DFT results

PET-OMAD-S (machine-learned potential) run on Cd2S3Sn (P-3m1) (remark: without LO-TO splitting) finished: highest-frequency Γ mode without LO–TO splitting = 243 1/cm
DFT-r2SCAN run on O4SiZn2-III finished: Fröhlich polaron constant α of conduction electrons = 1.65, e⁻ polaron binding energy = 110 meV, electron polaron effective mass = 0.51 m₀, hole Fröhlich coupling constant = 3.78, polaronic binding energy of a hole = 262 meV, polaron-renormalized hole effective mass = 5.1 m₀
r2SCAN+rVV10 run on ordered Rb1.5Na0.5NpTe3 (C2/m) finished: average volume per atom = 37.9 A^3/atom
DFT-r2SCAN run on Ba2InO6Pd (Fm-3m) finished: electric field gradient (EFG) V_zz at barium nuclei = 0.00 ×10²¹ V/m², electric field gradient (EFG) V_zz at palladium nuclei = 0.00 ×10²¹ V/m², electric field gradient (EFG) V_zz at indium nuclei = 0.00 ×10²¹ V/m², electric field gradient (EFG) V_zz at oxygen nuclei = 14.6 ×10²¹ V/m², electric field gradient asymmetry η at the oxygen nucleus = 0.00, unsigned quadrupole coupling constant (QCC) of O = 9.04 MHz
DFT-r2SCAN run on GeHf2 (I4/mcm) finished: ρλ figure of merit along the worst transport axis = 30.5 ×10⁻¹⁶ Ω m²
DFT-r2SCAN run on Ti2ReB2 (P4/mbm) finished: average volume per atom = 11.1 A^3/atom; vs observed: volume = 11.09 Å³/atom (diffraction)
DFT-HSE06 run on HKNa2O2 (I4mm), F-for-O substitution, at (0, 0, 0.36), Wyckoff 2a (remark: further charges may be stable) finished: (+/−) CTL above the VBM = 3.77 eV, (+/−) CTL below the CBM = 0.07 eV
r2SCAN+U+rVV10 run on Br2I2MnNa2 (Cmmm) finished: average Bader volume of Na = 9.6 Å3, average Bader volume of Mn = 13.3 Å3, average Bader volume of I = 49.1 Å3, average Bader volume of Br = 40.6 Å3
DD-r2SCANH run on O3ScY (R3c) finished: theoretical direct gap E_g,dir = 7.082 eV
MACE-MPA-0 (machine-learned potential) run on PbMn2F6 (P-31m) finished: average volume per atom = 16.6 A^3/atom
DFT-r2SCAN run on Cs3LaNb2O8 (P-3m1) finished: electron DOS mass m_de = 1.7 m₀, conduction-band effective DOS at 300 K = 5.5e+19 per cm³, E_CB2 − E_CB1 = 0.00 eV, hole mass = 5.6 m₀, valence-band density-of-states effective mass = 11 m₀, effective density of states at the valence band edge at 300 K = 9.7e+20 per cm³
r2SCAN+rVV10 run on glassy 64.9HfO2-15.5Sc2O3-12.8Al2O3-6.8La2O3 (mol%) (remark: a learned potential made the glass) finished: high-frequency dielectric constant = 4.04, ε_s = 17.7
r2SCAN+U run on Mn4O15Si5 (P-1) finished: E_hull = 67 meV atom⁻¹, D_calc = 3.59 g/cc
DFT-r2SCAN run on Ce2Rh2Ga (C2/c) finished: μ_Ce = 0.75 μB, μ_Rh = -0.06 μB
DFT-HSE06 run on Cu2O (Imma) finished: theoretical energy band gap = 0.84 eV; vs observed: Cu2O (phase not stated): band gap = 2.0 eV (direct, approximate value)
DFT-PBEsol run on Ag2K2S4Th (C2/m) (remark: without LO-TO splitting) finished: highest-frequency Γ mode without LO–TO splitting = 283 1/cm
DFT-r2SCAN run on YPt6Ga4 (P-6m2) finished: d_NN(Pt–Ga) = 2.48 angstrom, d_NN(Y–Pt) = 3.14 angstrom
r2SCAN+rVV10 run on R-3m Al4C3(0001) on Pnma Ca2Si(100) finished: work of separation = 0.73 J/m², closest atomic contact across the interface = 2.68 angstrom, interfacial dipole shift = 0.48 eV
DFT-HSE06 run on ordered KVBr2.5Cl0.5 (Amm2), at the lattice parameters of Rb2V2Br5Cl finished: theoretical energy band gap = 3.25 eV
DFT-r2SCAN run on Au5BiS4 (P-1) finished: average volume per atom = 23.6 A^3/atom
DFT-r2SCAN run on Ni6O9Sc2 (P-31m), (2-1-12) face finished: VBM depth below vacuum = 4.74 eV
DFT-r2SCAN run on Ni3PdO (Pm-3m) finished: real part ε_1 of the complex permittivity for 633 nm light = 0.53, imaginary relative permittivity (2nk) at 633 nm = 20
r2SCAN+rVV10 run on KTe2Zr (R3m) finished: G-modulus = 21.4 GPa, E = 53.5 GPa, Poisson's ratio ν = 0.25, D_calc = 5.16 g/cc, hydrostatic bulk modulus = 35.3 GPa
DFT-r2SCAN run on Ba2NiSn3 (Fmmm) finished: elastic constant C44 = 20.3 GPa, elastic constant C55 = 26.0 GPa, elastic constant C66 = 20.4 GPa
r2SCAN+DMFT at 600 K with a fixed double counting, paramagnetic run on AuCu4Ni2Pd5 (P4/mmm), double counting: fixed, bands: r2scan, kelvin: 600 finished: PM-state E_gap (DMFT) = 0.0 eV
TPSS run on ordered Na2Se0.75S0.25 (Pm-3m) finished: CBM effective mass = 0.26 m₀
DFT-HSE06 run on AuO4Sb (Cc) finished: theoretical energy band gap = 1.85 eV
DFT-r2SCAN run on Nb2Co2AlSb (I-42d) finished: Sb c-axis RMS displacement at 298 K = 0.060 angstrom, square root of the mean-square displacement (MSD) of Sb along an axis normal to c at 298 K = 0.058 angstrom
r2SCAN + SOC run on ordered Cd0.5Zn0.5Te0.25Se0.75 (C2), electrons as charge carriers finished: maximum S²σ/τ at 300 K = 1.3 ×10¹⁰ W/(m K² s), maximum S²σ/τ at 600 K = 3.5 ×10¹⁰ W/(m K² s), maximum S²σ/τ at 900 K = 6.3 ×10¹⁰ W/(m K² s)
DFT-HSE06 run on Y2Si2O7 (P21/m), (010) surface, ending in half a plane of Y over 2 O, from the bulk band edges finished: surface EA = -0.18 eV
r2SCAN+rVV10 shifted to the HSE06 gap run on GeSb (C2/m) finished: principal index of refraction at λ = 589 nm with vibration direction 30° from c = 4.85, refractive index along the b axis at 589 nm = 4.95, n (λ = 589 nm, E at 40° to a) = 5.02
r2SCAN+U run on Cs3O7U2 (Cmcm) finished: net spin moment with SOC = 0.94 μB per formula unit